Reported measurements

LaH4C2SO8 (P21/c, 64 atoms per cell, diffraction) | measured | unit cell volume 694.2 Å³, or 10.85 Å³ per atom
RbF (fcc, Fm-3m, 8 atoms per cell, 0 K, extrapolated from room temperature to static limit, zero-point motion removed) | measured | unit cell volume 174.7 Å³, or 21.83 Å³ per atom
La5Ti2AgS5O7 (Pnma, 80 atoms per cell, diffraction) | measured | unit cell volume 1433 Å³, or 17.91 Å³ per atom
Cs3Y2I9 (P63/mmc, Z = 2, diffraction) | measured | unit cell volume 1302 Å³, or 46.51 Å³ per atom
SnLa3C (cubic antiperovskite, Pm-3m, Z = 1) | measured | unit cell volume 135.2 Å³, or 27.05 Å³ per atom
YbCdAu (Pnma, 12 atoms per cell, diffraction) | measured | unit cell volume 277.4 Å³, or 23.12 Å³ per atom
SiBi12O20 (I23, Z = 2, diffraction) | measured | unit cell volume 1024 Å³, or 15.52 Å³ per atom
NaBr (fcc, Fm-3m, Z = 4, 0 K, extrapolated from room temperature to static limit, zero-point motion removed) | measured | unit cell volume 205.4 Å³, or 25.67 Å³ per atom
UPt3 (P63/mmc, Z = 2, X-ray powder diffractometry) | measured | unit cell volume 140.4 Å³, or 17.55 Å³ per atom
H4C6NClO2 (P-1, Z = 2, 90 K, diffraction) | measured | unit cell volume 308.3 Å³, or 11.01 Å³ per atom
H6C3NClO (P21/c, 48 atoms per cell, 296 K, diffraction) | measured | unit cell volume 505.3 Å³, or 10.53 Å³ per atom
Na2ThP2O8 (C2/c, Z = 8, diffraction) | measured | unit cell volume 1283 Å³, or 12.34 Å³ per atom
KDyS2 (R-3m, hexagonal axes, Z = 3, 294 K, diffraction) | measured | unit cell volume 308.1 Å³, or 25.68 Å³ per atom
CdTb (CsCl type, Pm-3m, 2 atoms per cell, 298 K) | measured | unit cell volume 51.6 Å³, or 25.80 Å³ per atom
BaSe (NaCl type, Fm-3m, Z = 4, 298 K) | measured | unit cell volume 286.6 Å³, or 35.82 Å³ per atom
ZrAl (Cmcm, Z = 4) | measured | unit cell volume 155.4 Å³, or 19.43 Å³ per atom